Simulation summary

- SrMg<sub>2</sub>Bi<sub>2</sub> [P-3m1]: r2SCAN+rVV10 shear modulus 26.3 GPa, Young's modulus 64.1 GPa, Poisson ratio 0.22, density 5.82 g/cm³, hydrostatic bulk modulus 38.1 GPa, universal anisotropy index 0.20
- monoclinic BiScO<sub>3</sub>: r2SCAN+rVV10 shear modulus 64 GPa, Young's modulus 160 GPa
- Mg<sub>5</sub>Rh<sub>6</sub>In [Immm]: DFT-r2SCAN shear modulus 69.6 GPa, Young's modulus 178 GPa, Poisson ratio 0.28, density 7.85 g/cm³, hydrostatic bulk modulus 136 GPa, universal anisotropy index 0.25
- cubic Laves phase YbIr<sub>2</sub>: DFT-r2SCAN shear modulus 83.8 GPa, Young's modulus 221 GPa, Poisson ratio 0.32, density 17.6 g/cm³, hydrostatic bulk modulus 205 GPa, universal anisotropy index 0.21
- Bi<sub>2</sub>Si<sub>2</sub>O<sub>7</sub> [P2<sub>1</sub>/c]: DFT-r2SCAN shear modulus 26 GPa, Young's modulus 67 GPa
- Ti<sub>3</sub>PdPt<sub>2</sub>In<sub>2</sub>Al [Amm2]: DFT-r2SCAN shear modulus 66.2 GPa, Young's modulus 173 GPa, Poisson ratio 0.31, density 9.82 g/cm³, hydrostatic bulk modulus 148 GPa, universal anisotropy index 0.24
- NaBa<sub>2</sub>O [Cmme]: r2SCAN+rVV10 shear modulus 5.3 GPa, Young's modulus 13.7 GPa, Poisson ratio 0.29, density 2.93 g/cm³, hydrostatic bulk modulus 10.3 GPa, universal anisotropy index 1.8
- NaCrP<sub>2</sub>O<sub>7</sub> [P2<sub>1</sub>/c]: r2SCAN+U shear modulus 56.5 GPa, Young's modulus 140 GPa, Poisson ratio 0.24, density 3.28 g/cm³, hydrostatic bulk modulus 85.8 GPa, universal anisotropy index 0.71
- Hf2OsZn [P21/m]: DFT-r2SCAN shear modulus 43 GPa, Young's modulus 117 GPa
- Cu<sub>2</sub>Mo<sub>4</sub>O<sub>13</sub> [P-1]: DFT-r2SCAN shear modulus 18 GPa, Young's modulus 47 GPa
- Sc2WO6 [P321]: DFT-r2SCAN shear modulus 74.5 GPa, Young's modulus 195 GPa, Poisson ratio 0.31, density 5.84 g/cm³, hydrostatic bulk modulus 171 GPa, universal anisotropy index 0.18
- Na<sub>2</sub>CuF<sub>4</sub> [P2<sub>1</sub>/c]: DFT-r2SCAN shear modulus 26.6 GPa, Young's modulus 68.5 GPa, Poisson ratio 0.29, density 3.67 g/cm³, hydrostatic bulk modulus 52.6 GPa, universal anisotropy index 0.51 [measured: bulk modulus = 46.1 GPa (neutron powder diffraction to 5 GPa)]